* SrCa2WO6 (No. 148): DFT-r2SCAN electron eff. mass (ab plane) 1.7 m₀, electron effective mass along the c axis 1.4 m₀
* jadarite NaLiHSiB3O8: PBE0 volume 10.0 Å^3/atom [experiment: volume 9.90 Å³/atom (298 K, diffraction)]
* I4/mmm Sr3Ti2O7(001) on a P21/m HfS3(001) substrate: r²SCAN+rVV10 interface separation energy 0.370 J/m2, minimum distance across the interface d_min 3.06 Å, interfacial dipole -0.793 eV
* Nb3Sb2Te5 (No. 217), fluorine on the tellurium site (F_Te), 12d (0.25, 0.5, 0), at the defect's most favourable chemical potentials: r²SCAN with HSE06 band edges (remark: further charges may be stable) formation energy for E_F in the middle of the band gap 2.19 eV
* tetragonal scheelite bismuth vanadate: evGW0@r²SCAN computed bandgap energy 3.81 eV
* C6H5NO7PbS (No. 2): r²SCAN+rVV10 number of electrons in occupied 2p states per N atom 1.9, VBM-referenced center of mass of the occupied N 2p partial DOS -7.99 eV, number of electrons in occupied 1s states per H atom 0.5, VBM-referenced center of mass of the occupied H 1s partial DOS -6.40 eV, number of electrons in occupied 6s states per Pb atom 1.9, VBM-referenced center of mass of the occupied Pb 6s partial DOS -5.60 eV
* Cu2CdGeTe4 (No. 121), neutral missing tellurium atom (v_Te), Te-rich conditions: r²SCAN+rVV10 unrelaxed E_form 2.99 eV, change in net magnetisation 0.0 μ_B
* Ba2Mn(BO3)2 (No. 12): DFT-HSE06 computed bandgap energy 5.23 eV